Measured properties

| compound | bulk modulus [GPa], experimental |
|---|---|
| Ti0.048Mo0.946C0.006 (Im-3m, 295 K) | 254 |